Compound, Symmetry, expt., Theory, Result
potassium peroxide, No. 64, density = 2.4 g/cm³, r2SCAN, shear modulus 16.4 GPa; Young's modulus 43.0 GPa; Poisson ratio 0.31; density 2.44 g/cm³; hydrostatic bulk modulus 37.1 GPa; universal anisotropy index 0.24
manganese tetraboride, No. 71, "MnB4 (monoclinic): density = 4.45 g/cm³ (theoretical density); MnB4 (monoclinic, Peierls-distorted, P21/c): bulk modulus = 254 GPa (synchrotron powder X-ray diffraction in diamond anvil cell)", r2SCAN, shear modulus 258 GPa; Young's modulus 594 GPa; Poisson ratio 0.15; density 4.48 g/cm³; hydrostatic bulk modulus 278 GPa; universal anisotropy index 0.40
Sn3Te3Se, No. 11, -, r²SCAN+rVV10, shear modulus 18.7 GPa; Young's modulus 48.3 GPa; Poisson ratio 0.29; density 6.28 g/cm³; hydrostatic bulk modulus 37.4 GPa; universal anisotropy index 1.1
sodium hexachloroniobate, No. 14, -, r²SCAN+rVV10, shear modulus 7.5 GPa; Young's modulus 19.2 GPa; Poisson ratio 0.28; density 2.72 g/cm³; hydrostatic bulk modulus 14.5 GPa; universal anisotropy index 0.36
Ba3PdAs4, Immm, -, r²SCAN+rVV10, shear modulus 22.9 GPa; Young's modulus 59.8 GPa; Poisson ratio 0.30; density 5.63 g/cm³; hydrostatic bulk modulus 50.4 GPa; universal anisotropy index 0.37
yttrium gallium telluride YGaTe, No. 164, -, r2SCAN, shear modulus 15 GPa; Young's modulus 38 GPa
laihunite (Fe3Si2O8), -, -, r2SCAN, shear modulus 67 GPa; Young's modulus 172 GPa
ordered La2Br2.5Cl0.5, No. 12, -, r²SCAN+rVV10, shear modulus 14.5 GPa; Young's modulus 37.7 GPa; Poisson ratio 0.30; density 5.33 g/cm³; hydrostatic bulk modulus 31.6 GPa; universal anisotropy index 3.6
niobium monosulfide, No. 187, -, r2SCAN, shear modulus 106 GPa; Young's modulus 269 GPa
ScZrRu2, P4/mmm, -, r2SCAN, shear modulus 82.7 GPa; Young's modulus 214 GPa; Poisson ratio 0.29; density 8.36 g/cm³; hydrostatic bulk modulus 173 GPa; universal anisotropy index 0.47
Mn-Fe-Ni compound Mn2FeNi9, No. 123, -, r2SCAN, shear modulus 104 GPa; Young's modulus 266 GPa; Poisson ratio 0.28; density 8.69 g/cm³; hydrostatic bulk modulus 198 GPa; universal anisotropy index 1.0
Ba(N3)Cl, P21/m, -, r2SCAN, shear modulus 19.2 GPa; Young's modulus 49.4 GPa; Poisson ratio 0.29; density 3.67 g/cm³; hydrostatic bulk modulus 37.5 GPa; universal anisotropy index 0.63